Computed values

Formula & Space group & Case & Theory & Remark & Result & observed \\
\hline
CsNaPuCl$_{6}$ & P-31c & - & r2SCAN+rVV10 & - & m$_{h}$* (ab plane) 9.1 m₀ & - \\
MnFeB & P-1 & - & DFT-r2SCAN & - & mean atoms-in-molecules (AIM) basin volume for Mn 9.8 Å³; mean atoms-in-molecules (AIM) basin volume for Fe 10.1 Å³; mean atoms-in-molecules (AIM) basin volume for B 8.4 Å³ & - \\
LaBiF$_{6}$ & Amm2 & hole transport & r2SCAN + spin-orbit coupling & - & Seebeck coefficient (1e+18 cm⁻³ doping, 300 K) 713 μV/K; Seebeck coefficient (1e+19 cm⁻³ doping, 300 K) 515 μV/K; Seebeck coefficient (1e+20 cm⁻³ doping, 300 K) 320 μV/K; Seebeck coefficient (1e+21 cm⁻³ doping, 300 K) 137 μV/K & - \\
ZnTe & P6$_{4}$22 & - & r2SCAN+rVV10 & - & NLO coefficient d$_{powder}$ 0.00 pm/V; largest nonlinear optical coefficient d with fundamental and second harmonic polarised in the same direction 0.00 pm/V & - \\
delafossite PtCoO$_{2}$(01-12) on top of orthorhombic AgCu$_{2}$PS$_{4}$(110) & - & - & r2SCAN+rVV10 & - & shortest distance across the interface 2.16 Å; dipole-induced potential shift at the interface 0.21 eV & - \\
delafossite AgScO$_{2}$ & R-3m & at T = 300 K & DFT-r2SCAN & - & phonon thermal conductivity in the a direction inside one 100 nm grain 14 W m-1 K-1; intragrain lattice thermal conductivity along b for a grain size of 100 nm 14 W m-1 K-1; lattice thermal conductivity along the c axis within a single 100 nm grain 16 W m-1 K-1 & - \\
MgCd2ZnTe4 & R3m & Sb substituting for Te (next to 1 Cd and 3 Zn), 1 in 16 & DFT-HSE06 & doubtful: the k-mesh, or the interpolation on it, may be too coarse & calculated width of the largest electronic gap close to E$_{F}$ 1.663 eV & - \\
CuNi$_{2}$Ti$_{3}$(PO$_{4}$)$_{6}$ & P1 & - & r2SCAN+U & - & mean atoms-in-molecules (AIM) basin volume for Cu 8.6 Å³; mean atoms-in-molecules (AIM) basin volume for Ni 10.3 Å³; mean atoms-in-molecules (AIM) basin volume for Ti 6.8 Å³; mean atoms-in-molecules (AIM) basin volume for P 2.8 Å³; mean atoms-in-molecules (AIM) basin volume for O 14.9 Å³ & - \\
AlPSeS$_{3}$ & P1 & at T = 600 K & DFT-r2SCAN & - & size of cubic forces relative to harmonic forces in per cent for classical thermal motion 22; Γ$_{4ph}$ as a percentage of Γ$_{total}$ for heat-carrying phonons 20; coherences' conductivity κ$_{C}$ as a percentage of total lattice thermal conductivity 3 & - \\
Sn3O4 & P21/c & - & r2SCAN+rVV10 & without LO-TO splitting & ω$_{max}$(Γ) 722 1/cm & Sn3O4 (monoclinic, P21/c): highest zone-centre phonon 700 cm⁻¹ (film, 295 K, Raman) \\
Na$_{8}$Sn$_{4}$O$_{11}$ & P1 & - & DFT-r2SCAN & - & average partial charge on sodium by Bader partitioning 0.86 e; average partial charge on tin by Bader partitioning 2.14 e; average partial charge on oxygen by Bader partitioning -1.40 e & - \\
Cu$_{2}$Sb$_{2}$Se$_{5}$ & - & neutral Sb-site vacancy (V$_{\mathrm{Sb}}$) in a sheet, periodic cell with 36 atoms & OFR2 & - & N(E) within ~0.4 eV of E$_{F}$ 0.474 states/eV per atom & - \\
cubic Ca$_{3}$SnO(100) on top of cubic RbBr(100) & - & - & r2SCAN+rVV10 & - & ideal work of separation (W$_{sep}$) 0.362 J/m^2; shortest distance across the interface 2.87 Å; dipole-induced potential shift at the interface 0.849 eV & - \\
BaCeCuS$_{3}$ & Cmcm & - & r2SCAN+rVV10 & - & absolute value of the nuclear quadrupole coupling constant of copper 9.94 MHz; Cu NQR frequency ν$_{NQR}$ (highest line) 5.00 MHz & - \\
TiS$_{2}$ & P6$_{3}$mc & - & r2SCAN+rVV10 & - & energy offset between the first and second valence bands 0.00 eV & - \\
AgSnO(AsO4) & C2/c & - & DFT-r2SCAN & - & modulus of rigidity (G) 37.3 GPa; modulus of elasticity 99.6 GPa; Poisson's ratio 0.34; density ρ 6.03 g/cm3; inverse volume compressibility 94.9 GPa; universal anisotropic index 2.6 & - \\